{"compound": "CsTeO3", "space_group": "#225", "method": "r²SCAN", "total magnetic moment per atom [Bohr magnetons per atom]": 0.00}
{"compound": "BiTeI", "space_group": "#62", "method": "r2SCAN+rVV10", "crystal density [g/cm3]": 6.92, "formation energy with respect to competing phases [meV per atom]": 34, "cohesive energy [eV per atom]": 2.54, "observed": "BiTeI (P3m1): density = 6.91 g/cm³ (experimental density)"}
{"compound": "NbTi3N4", "space_group": "#65", "method": "r²SCAN", "elastic Debye temperature θ_D [K]": 857.7}
{"compound": "TiWC", "space_group": "#156", "method": "GGA-PBEsol", "remark": "doubtful", "bulk resistivity at room temperature [μΩ·cm]": 66.7}
{"compound": "NaSrSb", "space_group": "#216", "method": "r²SCAN", "volume per atom [Å3/atom]": 37.0}
{"compound": "zinc-blende GaP", "space_group": "#216", "system": "pressurized to 1 GPa", "method": "r²SCAN", "volume per atom [Å3/atom]": 20.3, "observed": "GaP (F-43m) at ambient pressure: volume = 20.24 Å³/atom (diffraction)"}
{"compound": "ordered TiSi0.75Ge0.25", "space_group": "#69", "system": "substitutional arsenic impurity at the silicon site (next to 2 Ge, 2 Si and 8 Ti), 8.33% As substitution", "method": "AM05", "average DOS within approximately ±0.4 eV of the Fermi level [states/eV per atom]": 0.656}
{"compound": "zincite (ZnO)", "method": "HSE06@PBE", "computed smallest direct gap [eV]": 2.574, "observed": "band gap = 3.44 eV"}